Simulation summary

Sn2Ni3Co [P-3m1, no. 164], biaxial ε_∥ = -2.4%, (0001) plane by DFT-HSE06 → volume 12.9 Å³/atom
γ-CuI by r2SCAN+rVV10 → volume 26.7 Å³/atom [measured: volume = 27.74 Å³/atom (diffraction)]